Simulation summary

With HSE, we obtain for Ti on Mg's site in Mg4TiN4 [P-1] (site 2i at 0.25 0.74 0.5) (remark: further charges may be stable) a (2+/+) charge transition level above the VBM of 1.87 eV and a (2+/+) charge transition level below the CBM of 0.92 eV.

With r²SCAN, we obtain for the (100) surface of YGa3 [Pm-3m] a γ_surf of 0.88 J/m2.

Calculations on W5B21 [P63/m, hexagonal] with MS2 yield a unit cell dimension a of 8.925 angstrom and a c lattice constant of 6.363 angstrom.

Calculations on Sr2GdMoO6 [P21/c] with r2SCAN+U yield a shortest Mo–O distance of 1.92 angstrom, a shortest Gd–O distance of 2.26 angstrom and a shortest Sr–O distance of 2.52 angstrom.

With r²SCAN, we obtain for ZrVSi [I4/mmm] an electric field gradient (EFG) Vzz at zirconium nuclei of -3.37 ×10²¹ V/m², a (Vxx − Vyy)/Vzz at the Zr site of 0.00, a magnitude of the Zr quadrupole coupling constant of 14.3 MHz, a position of the highest-frequency peak in the zirconium NQR spectrum of 4.30 MHz, an electric field gradient (EFG) Vzz at vanadium nuclei of 0.87 ×10²¹ V/m² and a (Vxx − Vyy)/Vzz at the V site of 0.79.

With r2SCAN shifted to the HSE06 gap, we obtain for PaLiNaS3 [P21/m, monoclinic] a calculated offset of the absorption onset above the band gap of 0.06 eV, a photon energy hν at the 10 per micron onset of direct absorption of 2.32 eV, a direct contribution to the absorption coefficient at 589 nm of 0.55 per μm and a limiting efficiency of a 0.5-micrometre-thick solar cell based on the direct absorption spectrum of 18.0 %.

With HSE, we obtain for Sn2PbBr6 [R-3m, rhombohedral] a calculated band gap of 2.70 eV.

With GGA-PBEsol, we obtain for Ga3InP2Sb2 [R3m, rhombohedral] ([11-20], [1-100] shear strain component = +1.5%) (remark: without LO-TO splitting) a top zone-centre optical mode of 351 cm-1.

Calculations on a Ba monovacancy in BaSi2P2 [P42mc, tetragonal] (Wyckoff 2a (0, 0, 0), at the chemical potential limit that most favors the defect) with r2SCAN with HSE06 band edges (remark: further charges may be stable) yield a midgap formation energy of 0.47 eV.

With r2SCAN+rVV10 with HSE06 band edges, we obtain for a MgF2(100) (P42/mnm)/CuRhO2(01-12) (R-3m) heterostructure a band offset VBM(MgF2) − VBM(CuRhO2) of -5.09 eV and a band offset CBM(MgF2) − CBM(CuRhO2) of 2.25 eV.

With r²SCAN, we obtain for VMnLa2S6 [P21/c, monoclinic] an orbital-resolved DOS at EF for La 5d (eV⁻¹ per La atom) of 0.012, an orbital-resolved DOS at EF for La 4f (eV⁻¹ per La atom) of 0.004, an orbital-resolved DOS at EF for Mn 3d (eV⁻¹ per Mn atom) of 0.10, an orbital-resolved DOS at EF for V 3d (eV⁻¹ per V atom) of 0.23 and an orbital-resolved DOS at EF for S 3p (eV⁻¹ per S atom) of 0.047.

With r²SCAN, we obtain for Ir6Hf3MnMg2 [Immm, orthorhombic] a density of 15.56 g/cc, a mean nearest-neighbor separation of 2.741 angstrom, a unit cell dimension a of 4.484 angstrom, a b of 6.338 angstrom, a c lattice constant of 13.46 angstrom and a mean distance d_avg of the 14 nearest atoms from the Mn site of 2.924 angstrom.

With GGA-PBEsol, we obtain for Sn2Cd2S3Se [Cm, monoclinic] an incompressibility of 65 GPa.

With r²SCAN, we obtain for Re3La2B7 [Pcca, orthorhombic] an avg. Im ε_inter for λ from 800 to 2500 nm of 28.

With r2SCAN with HSE06 band edges, we obtain for F-site O in ordered Ga0.5Al0.5F3 [R-3, rhombohedral] (in the growth limit that most favours this defect) a midgap formation energy of 1.98 eV.

Calculations on Mo2Ta6Ti [C2/m, monoclinic] with r²SCAN yield a reflectivity at 450 nm of 51 %, a reflectivity at 550 nm of 50 %, a reflectivity at 633 nm of 54 % and a reflectivity at 650 nm of 56 %.

Calculations on Zn2AgMg3 [Cmmm, orthorhombic] with r²SCAN yield a spectral width of the indefinite-permittivity range of 0.00 eV and an avg. Im ε_inter for λ from 800 to 2500 nm of 52.

With r2SCAN+rVV10 with HSE06 band edges, we obtain for Sb-site Sn in KSb [P21/c, monoclinic] (Wyck. 4e, frac. coords 0.32 0.17 0.62, defect's lowest-energy growth limit) a midgap formation energy of 0.53 eV.

With r²SCAN, we obtain for InZn4Rh5 [P4/mmm, tetragonal] a mean atomic volume of 13.9 Å³ per atom.

Calculations on L12 Pt3Zr with r²SCAN yield a density of states at the Fermi level of 0.11 per eV per atom.

Calculations on TiPrGe [P4/nmm, tetragonal] with r²SCAN yield a real relative permittivity (n² − k²) at 633 nm of 8.1 and an Im(ε) at 633 nm of 17.

Calculations on SnInPt2Sr [P4/nmm, tetragonal] with r²SCAN yield an orbital-resolved DOS at EF for Sr 4d (eV⁻¹ per Sr atom) of 0.49, an orbital-resolved DOS at EF for Pt 5d (eV⁻¹ per Pt atom) of 0.31, an orbital-resolved DOS at EF for In 5s (eV⁻¹ per In atom) of 0.052, an orbital-resolved DOS at EF for In 5p (eV⁻¹ per In atom) of 0.65, an orbital-resolved DOS at EF for Sn 5s (eV⁻¹ per Sn atom) of 0.071 and an orbital-resolved DOS at EF for Sn 5p (eV⁻¹ per Sn atom) of 0.49.

Calculations on Ca3B2N4 [Cmce, orthorhombic] with r²SCAN yield a number of electrons in occupied 2p states per B atom of 1.5, a band center ε_2p − E_VBM of occupied B states of -3.08 eV, a number of electrons in occupied 2p states per N atom of 4.5 and a band center ε_2p − E_VBM of occupied N states of -2.31 eV.

Calculations on Au5Mn [P-62m, hexagonal] with r²SCAN yield a mean atomic volume of 17.2 Å³ per atom.

With r2SCAN+rVV10, we obtain for PdBa6Sb2 [P-62m, hexagonal] a density of 5.45 g/cc.

With HSE, we obtain for Mg5Sr [P6/mmm, hexagonal] a calculated band gap of 0.00 eV.

With r²SCAN, we obtain for TlKRb2F6 [C2/m, monoclinic] a magnitude of the K quadrupole coupling constant of 1.64 MHz, a position of the highest-frequency peak in the potassium NQR spectrum of 0.844 MHz, an electric field gradient (EFG) Vzz at thallium nuclei of 1.46 ×10²¹ V/m² and a (Vxx − Vyy)/Vzz at the Tl site of 0.98.

Calculations on Zr2V4Co3N3 [C2/c] with r²SCAN yield a mean atomic volume of 11.7 Å³ per atom.

Calculations on conduction electrons in Mg(H2PO4)2·2H2O [P21/c, monoclinic] with r2SCAN + SOC yield a maximum PF/τ at 300 K of 3.0 ×10¹⁰ W/(m K² s), a maximum PF/τ at 600 K of 8.2 ×10¹⁰ W/(m K² s) and a maximum PF/τ at 900 K of 15 ×10¹⁰ W/(m K² s).

With r2SCAN+D3(BJ)-ATM, we obtain for orthorhombic indium(III) tungstate a mean atomic volume of 18.4 Å³ per atom. Experimentally, it has a volume of 18.38 Å³/atom (diffraction).

Calculations on CuNb2Ti [P4mm, tetragonal] with PET-OMat-S (machine-learned potential) yield a lowest Γ-point phonon frequency excluding acoustic modes (imaginary reported as negative) of 119.4 cm-1.

Calculations on Ni7Mn [Fm-3m, cubic] with GGA-PBEsol yield a lowest Γ-point phonon frequency excluding acoustic modes (imaginary reported as negative) of 146.0 cm-1.